Experimental results

YB6 (CaB6 type, Pm-3m, Z = 1) by measurement -> unit cell volume 67.92 Å³, or 9.70 Å³ per atom
NdH3CSO7 (P43, Z = 4, 296 K, diffraction) by measurement -> unit cell volume 568.8 Å³, or 10.94 Å³ per atom
LiHo3GeS7 (hexagonal, P63, 24 atoms per cell) by measurement -> unit cell volume 477.5 Å³, or 19.89 Å³ per atom
CsSmSiS4 (P212121, 28 atoms per cell, diffraction) by measurement -> unit cell volume 765.6 Å³, or 27.34 Å³ per atom
Na2UBr6 (P-3m1, 27 atoms per cell, neutron powder diffraction) by measurement -> unit cell volume 892.8 Å³, or 33.07 Å³ per atom
Hg3AsO4 (P21/c, Z = 4, diffraction) by measurement -> unit cell volume 543.6 Å³, or 16.99 Å³ per atom
Ca3Al12Rh4 (P63/mmc, 38 atoms per cell, 293 K, diffraction) by measurement -> unit cell volume 644 Å³, or 16.95 Å³ per atom
TaSi2 (hexagonal, P6222, Z = 3) by measurement -> unit cell volume 129.9 Å³, or 14.43 Å³ per atom
SrFBiS2 (tetragonal layered, P4/nmm, Z = 2, single crystal, 293 K, single-crystal XRD) by measurement -> unit cell volume 228.9 Å³, or 22.89 Å³ per atom
Ga6Sm (Ga6Pu type, P4/nbm, 14 atoms per cell) by measurement -> unit cell volume 270.5 Å³, or 19.32 Å³ per atom
Bi (rhombohedral, R-3m, hexagonal axes, 6 atoms per cell) by measurement -> unit cell volume 212.6 Å³, or 35.44 Å³ per atom
K5CeCo2N12O24 (Pn-3, 88 atoms per cell, diffraction) by measurement -> unit cell volume 1154 Å³, or 13.12 Å³ per atom